First-principles data

Formula & Symmetry & Case & Functional & Remark & Result & observed \\
\hline
cubic Ba$_{3}$NSb & #221 & on the lattice of Sr3NSb & DFT (r2SCAN) & - & lowest optical phonon at the zone centre (negative if imaginary) -295.9 cm⁻¹ & - \\
langbeinite-type Cs$_{2}$Mg$_{2}$Mo$_{3}$O$_{12}$ & - & - & DFT (r2SCAN) & - & magnetic moment 0.0 μB per atom & - \\
orthorhombic BaMg$_{2}$CdPb$_{2}$ & #38 & - & DFT (r2SCAN) & - & magnetic moment 0.0 μB per atom & - \\
tetragonal ordered Sc$_{0.25}$Ga$_{0.25}$Al$_{0.5}$N & #99 & - & DFT-PBEsol & doubtful & mean electronic relative permittivity 9.014; long-wavelength refractive index (mean over directions) 3.002 & - \\
tetragonal Hf$_{2}$Au & #139 & - & DFT-PBE & - & bulk modulus 133 GPa & - \\
LiH2PO4 & P21 & - & hybrid DFT (HSE06) & - & computed band gap 7.4 eV & - \\
SrCa5Sn3 & Cccm & - & DFT-PBE & - & density 3.19 g/cm³; energy above competing phases 53 meV/atom; cohesive energy 2.91 eV/atom & - \\
(100)-oriented monoclinic PdSnF$_{8}$ surface & #5 & - & HSE06, with the vacuum from r²SCAN+rVV10 & - & surface ionisation energy by HSE06 11.63 eV; surface electron affinity by HSE06 8.78 eV & - \\
monoclinic NaVMoO$_{6}$ & #8 & - & r²SCAN+U & - & density 3.81 g/cm³; energy above competing phases 2 meV/atom & - \\
MgGaSn & F-43m & - & DFT-PBEsol & - & density 4.68 g/cm³; states at Fermi level 0.67 per eV per atom & - \\
Ba4Co3O9 & Imm2 & - & r²SCAN+U & - & magnetic moment 0.0 μB per atom & - \\
cubic NaTl$_{2}$ScCl$_{6}$ & #225 & - & DFT (r2SCAN) & - & electron effective mass 3.82 electron masses & - \\
antifluorite sodium selenide & - & - & DFT-PBEsol & - & shear modulus (Hill average) 15.24 GPa; Young's modulus (Hill average) 38.06 GPa; elastic constant C11 45.87 GPa; elastic constant C12 14.95 GPa; elastic constant C44 15.09 GPa & - \\
orthorhombic lithium sulfide & #62 & - & DFT (r2SCAN) & - & density 1.77 g/cm³; energy above competing phases 60 meV/atom; cohesive energy 3.49 eV/atom & Li2S (Fm-3m): cohesive energy = 247.9 kcal/mol, or 3.583 eV per atom; Li2S (cubic, Fm-3m): density = 1.64 g/cm³ (298 K) \\
O$_{4}$Pd$_{3}$Pr & #223 & - & DFT-PBE & - & density 8.30 g/cm³; energy above competing phases 42 meV/atom; states at Fermi level 0.43 per eV per atom & - \\
rhombohedral K$_{9}$Y$_{4}$Sb$_{7}$ & #160 & - & DFT (r2SCAN) & - & formation energy -0.7 eV per atom & - \\
C$_{4}$MnMo$_{7}$ & #1 & - & DFT (r2SCAN) & - & magnetic moment 0.0 μB per atom & - \\
monoclinic PbGeO$_{2}$ & #8 & at 4 GPa & rev-vdW-DF2 & doubtful & hole mass (harmonic mean over directions) 2.333 m_e & - \\
monoclinic potassium peroxydicarbonate & #5 & - & DFT (r2SCAN) & - & volume 16 Å³ per atom & KCO3 (P21/c): volume = 15.33 Å³/atom (diffraction) \\
rhombohedral cesium hexafluoroarsenate & #148 & - & hybrid DFT (HSE06) & - & computed least direct gap 8.32 eV; density 3.60 g/cm³; energy above competing phases -282 meV/atom & - \\
fluorite-type AuIn$_{2}$ & - & +1% biaxial strain in the (111) plane & DFT (r2SCAN) & - & volume 24 Å³ per atom & unstrained AuIn2 (Fm-3m): volume = 22.91 Å³/atom (diffraction) \\
tetragonal TlHgF & #99 & - & hybrid DFT (HSE06) & - & computed least direct gap 1.97 eV & - \\
delta-AuSn & P63/mmc & - & DFT (r2SCAN) & - & logarithmic mean energy of the phonons that couple in r2SCAN 6.7 meV; London penetration depth without defects in r2SCAN 33 nm; coherence length without defects in r2SCAN 1482 nm; product of λ and the phonons' mean square energy in r2SCAN 42 meV² & - \\
orthorhombic Li$_{12}$Zn$_{3}$Al$_{3}$Sn$_{2}$ & #44 & wavelength: 800, thickness: 10 & DFT-PBEsol & - & contrast of the reflectance between polarisations at 800 nm 6 points & - \\